DFT results

## Mg₂Y₃Sn (space group P3̄m1), ε_biax = -1.2% in the (0001) plane
PBEsol results
volume: 25.2 Å³ per atom

## Li₂AlO(BO₃) (space group P2₁/c)
r2SCAN results
volume: 10.1 Å³ per atom
experiment: volume = 10.18 Å³/atom (293 K, diffraction)

## Pb₃Si₄C₂Ge₅ (space group R3m)
PET-OMAD-S (machine-learned potential) results
volume: 21.5 Å³ per atom

## NaCr₂Te₄ (space group R3̄m)
r2SCAN+rVV10 results
volume: 25.9 Å³ per atom

## Cd₃SnS₂Te₂ (space group P3m1), under an applied pressure of 6 GPa
HSE06 results
volume: 28.3 Å³ per atom

## half-Heusler HfPtPb (space group F-43m)
LDA results
volume: 21.2 Å³ per atom

## Nd₂Tb₄O₈(O₂) (space group C2/m)
r2SCAN results
volume: 14.1 Å³ per atom

## BaSrCd₂Sb₄ (space group P4/nmm), 2/2 superlattice
SG4 results
volume: 29.2 Å³ per atom